Calculations on a Cr_Li (q = 0) center in a sheet of LiCrBr₄ (supercell of 36 atoms) with HSE06 (remark: doubtful) yield a conduction band minimum below the vacuum level of 5.0 eV. With r2SCAN+U, we obtain for Ca2TaMoO6 [P21/c] a me* of 0.97 mₑ. Calculations on K₂AtCl [R3̄m] with r2SCAN+rVV10 shifted to the HSE06 gap yield a zero-frequency electronic refractive index of 1.72, an optical permittivity ε_opt of 2.96, a n at 589 nm of 1.76, a birefringence in the long-wavelength limit of 0.006, a birefringence (λ = 589 nm) of 0.006 and a Vd of 26. Calculations on Fe₂CuGe₂ [Pmma] with r2SCAN yield a ħω_p (intraband, unscreened) of 2.22 eV, a minimum Drude plasma frequency over polarization directions of 2.06 eV, a lowest-energy plasmon of 18.36 eV, a solar absorptance of an opaque sample of 47 %, a visible light transmission (VLT) through a 10 nm film of 17 % and a spectral width of the indefinite-permittivity range of 0.00 eV. With r2SCAN, we obtain for perovskite CsCdF₃ a volume per atom of 18 Å³ per atom. Calculations on Na₂CuCrF₇ [Pnma] with r2SCAN+U yield an average Bader charge of Na of 0.92 e, an average Bader charge of Cu of 1.47 e, an average Bader charge of Cr of 2.06 e and an average Bader charge of F of -0.77 e. With r2SCAN0, we obtain for MnTcF₆ [Fm3̄m] (FM spin arrangement) a volume per atom of 16 Å³ per atom. With r2SCAN+U, we obtain for BiCrO₃ [Pnma] a hull distance of 20 meV/atom, a density ρ of 8.80 g/cm^3 and a formation energy per atom including spin-orbit coupling of -1.754 eV atom⁻¹. Experiment gives BiCrO3 (perovskite, C2/c) a density of 8.715 g/cm³ (from unit-cell volume). With HSE12s, we obtain for 3R-TaS₂ a calculated band-gap energy of 0.0 eV. With r2SCAN, we obtain for Hf₂TiIr₃ [Immm] a bulk elastic modulus of 223 GPa. With r2SCAN+rVV10, we obtain for C3H14AgClN6OS3 [P-1] a volume per atom of 11 Å³ per atom. In the lab, it shows a volume of 11.14 Å³/atom (100 K, diffraction). With r2SCAN, we obtain for Zn₂AuInO₄ [R3̄m] a calculated band-gap energy of 0.1 eV. With r2SCAN+rVV10, we obtain for CdZn4Te4Se [Imm2] a volume per atom of 28 Å³ per atom. Calculations on LaCuMnSe3 [P21/m] (at 300 K) with r2SCAN yield a lattice thermal conductivity along the a axis of 1.0 W m-1 K-1, a lattice thermal conductivity along [010] of 1.8 W m-1 K-1 and a lattice thermal conductivity along [001] of 1.4 W m-1 K-1. Calculations on Ag₂InGaSe₂Te₂ [C2] (biaxially strained by +3% in the (001) plane, cell otherwise fixed) with PBEsol yield a min. optical phonon freq. at Γ (imag. as negative) of 28.73 cm⁻¹. Calculations on Ca₃Ag₈Zn₃ [Immm] with r2SCAN yield a Re(ε) at 633 nm of -17 and an imaginary part of the relative permittivity at 633 nm of 9.1.